First-principles data

hexagonal TaRh3 (P63/mmc) / HSE06 hybrid DFT / volume 14.2 Å^3/atom [measured: TaRh3 (Pm-3m): volume = 14.38 Å³/atom (diffraction)]
monoclinic Ta2Cr3B4 (P21/c) / r2SCAN meta-GGA / volume 9.9 Å^3/atom
orthorhombic CuVO4 (Pbcn) / r2SCAN+U / volume 11.6 Å^3/atom
hexagonal YRuGa (P-62m) / MS0 / volume 18.4 Å^3/atom
CuPN2 (I-42d) / r2SCAN+rVV10 / volume 9.5 Å^3/atom
NiCN2 (P63/mmc) / mBEEF (remark: not the ground state; doubtful) / volume 9.4 Å^3/atom [measured: volume = 9.98 Å³/atom (293 K, diffraction)]
orthorhombic Cd3S2Te (Imm2) / r2SCAN meta-GGA / volume 28.3 Å^3/atom
RhAu8 (I4/mmm), -3% uniaxial strain along [001] / r2SCAN meta-GGA / volume 17.1 Å^3/atom
VRu2Zn (P4/mmm) / MACE-MPA-0 (machine-learned potential) / volume 13.7 Å^3/atom
monoclinic CrNi3As4 (P2/m) / r2SCAN meta-GGA / volume 14.7 Å^3/atom
tetragonal Pd3AgAu4 (I4/mmm) / r2SCAN meta-GGA / volume 16.4 Å^3/atom
orthorhombic NiAgCu6 (Pmm2) / EAM (force field) / volume 12.7 Å^3/atom
trigonal Mg5HgO6 (P-3m1) / PET-OMAD-S (machine-learned potential) / volume 10.1 Å^3/atom
ilmenite sodium metabismuthate (R-3) / r2SCAN0 / volume 13.9 Å^3/atom [measured: volume = 14.30 Å³/atom (diffraction)]
rhombohedral chromic fluoride (CrF3) (R-3c) / vdW-DF3-opt2 / volume 11.5 Å^3/atom
monoclinic Ti3NiBi (P21/m) / r2SCAN meta-GGA / volume 18.0 Å^3/atom
orthorhombic uranium boron carbide (UBC) (Cmcm) / r2SCAN meta-GGA / volume 12.2 Å^3/atom
trigonal Ga3AlN3P (P3m1) / HSE06 hybrid DFT / volume 13.2 Å^3/atom
cubic Mo3Zn (Pm-3n) / GGA-PBEsol / volume 14.7 Å^3/atom
Ba2Pd10H (Cmm2) / r2SCAN meta-GGA / volume 18.2 Å^3/atom
cubic NaMgSb (F-43m) / r2SCAN+rVV10 / volume 27.5 Å^3/atom [measured: NaMgSb (P4/nmm): volume = 27.57 Å³/atom (diffraction)]
tetragonal GdRu2Ge2 (I4/mmm) / r2SCAN meta-GGA / volume 17.8 Å^3/atom
TlV2SbO8 (Pnma) / r2SCAN meta-GGA / volume 15.1 Å^3/atom
laitakarite (Bi4Se3) (R-3m), +2% biaxial strain parallel to (0001) / SevenNet-0+D3(BJ) (machine-learned potential) / volume 30.2 Å^3/atom [measured: unstrained Bi4Se3 (R-3m): volume = 30.08 Å³/atom (diffraction)]